First-principles data

We ran DFT-r2SCAN on Ca6Zn16N (space group Im-3m) and found that its L* (CIELAB colour) is 86, its CIE a* is 0.00, its b* (CIELAB color) is 0.00 and its C* (CIELAB color) is 0.00.

We ran DFT-r2SCAN on MgZr2TiN (space group P4/mmm) and found that its volume-normalised absorption cross-section of a small spherical particle in water over 400–700 nm is 14 μm²/μm³ and its volume-normalised absorption cross-section of a small spherical particle in water over 700–1350 nm is 5.5 μm²/μm³.

When stannite copper cadmium germanium sulfide is calculated with DFT-r2SCAN, the magnetization M is 0.0 μB per atom.

When Ge2Sn2S3Se (space group Cm) is calculated with DFT-HSE06 (remark: doubtful: it relaxed to a cell whose proportions differ from the given one's by over 8%), the computed Eg is 0.5 eV.

When the (10-1) surface of CaCuCrS3 (space group P21/m) (ending in Ca over S, from the bulk band edges) is calculated with DFT-r2SCAN, the E_vac − E_CBM is 2.0 eV.

We ran r2SCAN+U on Bi2MnF8 (space group C2/m) and found that its bulk/shear modulus ratio is 3.56, its vl is 4.29 km/s, its shear wave velocity is 1.94 km/s, its average elastic wave velocity vm is 2.19 km/s, its Debye temperature θD is 283 K and its κ_min is 0.86 W m-1 K-1.

When Na2CaCd2Te4 (space group C2/m) is calculated with DFT-PBEsol (remark: doubtful), the average high-frequency dielectric constant is 7.096 and the n_avg (long-wavelength limit, mean over directions) is 2.664.

When the 121Sb Mössbauer spectrum of SrPd5Sb3 (space group Cmcm) is calculated with DFT-r2SCAN, the mean IS (vs. InSb) is 1.47 mm/s.

We ran DFT-HSE06 on Nb3C (space group Cmcm) and found that its volume is 14 Å³/atom.

When CuZn2AlTe4 (space group I-42m) (temperature: 300, mass of: Cu, mass: 107.9) is calculated with Boltzmann equation in r2SCAN+rVV10, with Cu's mass set to 107.9, the off-diagonal share of the phonon thermal conductivity at 300 K from r2SCAN Boltzmann transport with one atomic species assigned a different mass is 1.32 %, the relative weight of four-phonon processes in the scattering of heat-conducting phonons at 300 K after changing the mass of one atomic species (r2SCAN Boltzmann transport) is 15.0 %, the mean free path Λ50 at which the normalized cumulative κ_lat reaches 0.5 (r²SCAN BTE, one element's mass modified, T = 300 K) is 213.4 nm, the BTE-calculated LTC along the a axis at 300 K using r2SCAN with one element assigned a different mass is 9.00 W m-1 K-1, the b-axis lattice thermal conductivity at 300 K (BTE, r2SCAN) with the atomic mass of one element changed is 9.00 W m-1 K-1 and the r²SCAN Boltzmann transport lattice thermal conductivity κ_lat along c at 300 K with an artificial mass for one element is 9.14 W m-1 K-1.

We ran r2SCAN+rVV10 on Na(110) on Sr-ended SrHfO3(010) (orthorhombic perovskite structure) (remark: this method failed a lab check: a work of adhesion's change between two substrates) and found that its work of separation (WoS) is 0.55 J/m^2, its work of adhesion (capped at twice the metal surface energy) is 0.53 J/m^2 and its equilibrium wetting angle θeq is 0 degrees.

We ran DFT-r2SCAN on Rh3NiGa2 (space group P-3m1) (under uniaxial strain of -1% in the [1-100] direction) and found that its density of states within about 0.2 eV of the Fermi energy is 0.512 states/eV per atom, its spin polarization around the Fermi energy is -63.50 %, its highest spin magnetic moment among all atomic sites is 1.010 μ_B, its total energy per atom referenced to zero strain is 1.181 meV atom⁻¹ and its uniaxial stress (tension positive) is -2.531 GPa.

We ran r2SCAN+rVV10 on RbInI4 (space group R3c) and found that its pressure derivative of the band gap is -134 meV/GPa, its computed band gap volume deformation potential is 1.20 eV, its computed slope of the minimum direct gap vs. ln(V/V0) is 1.20 eV and its incompressibility K is 9.0 GPa.

We ran r2SCAN+rVV10 on ScGe3BiTe6 (space group R3m) and found that its lattice parameter a is 4.170 Å, its cell parameter along the c axis is 65.01 Å, its ρ is 6.296 g/cc, its average nearest-neighbor distance is 2.869 Å, its min. Ge–1NN distance is 2.787 Å and its distance from Ge to its farthest first-shell neighbor is 2.811 Å.

When Cu3Co3Te2O12 (space group I2_13) is calculated with r2SCAN+U, the Cu magnetic moment is -0.68 μ_B and the Co magnetic moment is 2.59 μ_B.

We ran DFT-r2SCAN on Zn2SeS (space group P-4m2) and found that its frequency of the most intense Raman mode is 205 cm⁻¹, its percent of the area under the Raman spectrum due to the strongest band is 63, its absolute Raman scattering efficiency of the strongest line is 48 ×10⁻⁹ per cm per sr, its summed Raman efficiency ΣS_i (all peaks) is 75 ×10⁻⁹ per cm per sr and its mean ε∞ is 5.91.

When Y5TiN6 (space group C2/m) is calculated with DFT-r2SCAN, the stiffness coefficient c11 is 362 GPa, the stiffness coefficient c12 is 93.4 GPa, the stiffness coefficient c13 is 90.6 GPa, the stiffness coefficient c22 is 361 GPa, the stiffness coefficient c23 is 92.0 GPa and the stiffness coefficient c33 is 365 GPa.

When Y3MgRuIr2Zn2 (space group Amm2) is calculated with DFT-r2SCAN, the size of the spin moment per ruthenium atom with spin-orbit interaction included is 0.27 μ_B.

When Fe3Se4S2 (space group Pm) is calculated with r2SCAN + spin-orbit coupling, the valence-band spin splitting is 2 meV and the conduction band spin-splitting energy is 0.00 meV.

We ran r2SCAN+rVV10 on Co2TeSe3 (space group C2/m) and found that its electronic density of states N(EF) with SO coupling is 0.49 per eV per atom.

We ran r2SCAN+rVV10 on Ba4Se3S (space group R-3m) (at 600 kelvin) and found that its median heat-carrier MFP is 14 nm, its median group velocity of heat-carrying phonons is 1.8 km/s and its median heat-carrier lifetime is 8.4 ps.

We ran r2SCAN+rVV10 shifted to the HSE06 gap on Ge2SiF8 (space group C2/m) and found that its photon energy hν at the 1 per micron onset of direct absorption is 6.37 eV, its computed onset–gap separation (E_onset − E_gap) is 0.17 eV, its photon energy hν at the 10 per micron onset of direct absorption is 6.91 eV, its direct optical absorption coefficient α at λ = 589 nm is 0.00 per μm and its theoretical maximum power conversion efficiency of a 0.5 μm thick solar cell from direct absorption is 0.0 %.

We ran DFT-PBEsol on AgAu (space group P4/nmm) and found that its density of states within about 0.2 eV of the Fermi energy is 0.294 states/eV per atom, its directionally averaged bare plasma frequency is 8.679 eV, its ħω_p,ab is 8.908 eV, its intraband plasma frequency ωp (E ∥ c) is 8.201 eV, its direction-averaged ρλ is 8.742 10⁻¹⁶ Ω m² and its basal-plane resistivity scaling figure of merit (ρ0λ) is 8.270 10⁻¹⁶ Ω m². As measured, Au0.5Ag0.5 (alloy, Fm-3m) has a plasma energy of 9.02 eV (film, Drude term of a Drude plus two-critical-point model).

When Ni5Cu4 (space group I4/mmm) is calculated with DFT-r2SCAN, the density of states within about 0.2 eV of the Fermi energy is 0.963 states/eV per atom and the spin polarization around the Fermi energy is -63.93 %.

When TaZnGaMg (space group I-4m2) (on the lattice of TaZnGaAl) is calculated with HISS, the lowest q = 0 optical phonon frequency ν_opt (minus sign if imaginary) is 101.6 cm⁻¹.

When Fm-3m LaS(100) on R-3m KErTe2(10-14) is calculated with r2SCAN+rVV10, the shortest distance across the interface is 2.85 Å and the interface dipole (ID) is -1.03 eV.

We ran DFT-r2SCAN on PdAgZn3 (space group P21/m) and found that its L* (CIELAB colour) is 90, its CIE a* is -5, its b* (CIELAB color) is 18 and its C* (CIELAB color) is 18.

When Cu2CoSe4 (space group C2/m) is calculated with DFT-r2SCAN, the copper 3d occupation number per atom is 9.6, the mean energy of the filled copper 3d states measured from the Fermi level is -2.98 eV, the cobalt 3d occupation number per atom is 7.8, the mean energy of the filled cobalt 3d states measured from the Fermi level is -1.96 eV, the selenium 4p occupation number per atom is 4.5 and the mean energy of the filled selenium 4p states measured from the Fermi level is -3.91 eV.

We ran DFT-PBEsol on Mg3Y3PtSi2 (space group P-62m) and found that its elastic tensor component C44 is 75.87 GPa, its VRH Poisson's ratio is 0.225, its polycrystalline longitudinal sound velocity is 5.453 km/s, its speed of sound (shear waves, polycrystal) is 3.250 km/s and its Debye temperature from elastic wave velocities is 389.4 K.

When SrAu4In5 (space group C2/m) is calculated with DFT-r2SCAN, the volume-normalised absorption cross-section of a small spherical particle in water over 400–700 nm is 17 μm²/μm³ and the volume-normalised absorption cross-section of a small spherical particle in water over 700–1350 nm is 3.9 μm²/μm³.

We ran DFT-r2SCAN on Na3MnNp3S8 (space group R-3m) and found that its nearest-neighbour bond length d(Mn–S) is 2.65 Å, its nearest-neighbour bond length d(Np–S) is 2.73 Å and its nearest-neighbour bond length d(Na–S) is 2.88 Å.

We ran DFT-r2SCAN on Sc2Ni2Ga (space group Immm) and found that its volume-normalised absorption cross-section of a small spherical particle in water over 400–700 nm is 16 μm²/μm³ and its volume-normalised absorption cross-section of a small spherical particle in water over 700–1350 nm is 6.5 μm²/μm³.